DFT results

At the DFT (PBEsol) level, α-GeTe (space group R3m) shows a G$_H$ of 33.22 GPa, an E$_{Hill}$ of 79.63 GPa, a C11 of 106.0 GPa, a C12 of 19.17 GPa and a C13 of 25.79 GPa. In the lab, GeTe (R3m) shows a shear modulus of 23.4 GPa (ultrasonic pulse-echo time of flight) and a Young's modulus of 58.5 GPa (rhombohedral, ceramic, 300 K, derived from ultrasonic sound velocities). According to DFT (PBE), KH (space group Fm-3m) has a G$_H$ of 10.92 GPa, an E$_{Hill}$ of 26.17 GPa, a C11 of 30.25 GPa, a C12 of 6.58 GPa and a C44 of 10.34 GPa. According to DFT (PBEsol), Sc$_3$ZrN$_4$ (space group Pm$\bar{3}$m) has a G$_H$ of 177.1 GPa, an E$_{Hill}$ of 423.3 GPa, a highest Gamma-point phonon wavenumber of the calculated cell of 529.6 cm⁻¹, a mixing energy relative to ZrN and ScN in the Fm$\bar{3}$m structure of -50.92 meV atom⁻¹, a ν$_H$ of 0.195 and a polycrystalline P-wave velocity of 9.504 km s⁻¹. According to SevenNet-l3i5 (machine-learned potential), Hf1 O6 Sn1 Zn2 (space group R3) has a G$_H$ of 69.80 GPa, an E$_{Hill}$ of 183.2 GPa, a C11 of 281.9 GPa, a C12 of 132.7 GPa, a C13 of 107.8 GPa and a C33 of 220.8 GPa.